Computed values

ScPt2B (P6222) by r2SCAN => mean Bader charge (Sc) 1.75 e, mean Bader charge (Pt) -1.08 e, mean Bader charge (B) 0.42 e
Tl2U2SnSe6 (C2/m) by HSE06 => calculated least direct gap 1.77 eV
rhombohedral C$_{2}$NbW$_{2}$ (R$\bar{3}$m) by PBEsol => lowest optical phonon at the zone centre (negative if imaginary) 94.79 cm⁻¹
BaAl2Se4 (Cccm) by r2SCAN+rVV10 => mean on site force constant (Ba) 61 N/m, mean on site force constant (Al) 178 N/m, mean on site force constant (Se) 122 N/m
Mg2CoGe2 (C2/m) by r2SCAN => states at the Fermi level 0.35 per eV per atom
rhombohedral Ir$_{4}$S$_{3}$Sb$_{4}$Se (R3) by rMGGAC => calculated band gap 1.89 eV
LiLa2Fe2Po2O12 (P3) by r2SCAN+U => nearest neighbours (Fe–O) 1.96 Å, nearest neighbours (Li–O) 2.00 Å, nearest neighbours (Po–O) 2.03 Å, nearest neighbours (La–O) 2.39 Å
amorphous arsenic-selenium (17 at.% As and 83 at.% Se) by r2SCAN+rVV10 (remark: a learned potential made the glass) => density 4.29 g/cm³
triclinic CrLi$_{4}$NbO$_{12}$W$_{2}$ (P1) by HSE06 => sizes of the largest moments within atomic spheres (Cr) 2.42 μB
alpha-IrV(021) (Cmmm) by r2SCAN => work function 4.77 eV
body-centered tetragonal indium, -1% uniaxial strain along [001] by PET-OMat-S (machine-learned potential) => volume 27.4 Å³/atom; vs experiment: unstrained In (I4/mmm): volume = 26.02 Å³/atom (diffraction)
Ca3Mg2Fe(CO3)6 (P-1) by r2SCAN+U => energy above hull 0.0 meV/atom, density 3.01 g/cm³
trigonal sulfur (S) (P3$_{2}$21) by r2SCAN+rVV10 => Fröhlich coupling α of the electrons 0.040, binding of the electrons' large polaron 1.03 meV, mass of the electrons' large polaron 0.630 mₑ, Fröhlich coupling α of the holes 0.060, binding of the holes' large polaron 1.5 meV, mass of the holes' large polaron 1.475 mₑ
monoclinic C$_{4}$HfSi$_{4}$Sn (Cm), -1.5% biaxial strain in the (001) plane by PBEsol => energy relative to the unstrained cell 5.609 meV/atom, mean in-plane stress, positive in tension -4.340 GPa
tetragonal B$_{2}$HfNi$_{2}$ (I4/mmm) by r2SCAN => formation energy -0.68 eV/atom
monoclinic At$_{2}$Hg$_{5}$ (C2/m) by r2SCAN shifted to the HSE06 gap + SOC => calculated onset above band gap 0.51 eV, onset of direct absorption at 10 per μm 1.26 eV, direct absorption at 589 nm 52 per μm, efficiency of an ideal solar cell 0.5 μm thick by direct absorption 0.9 %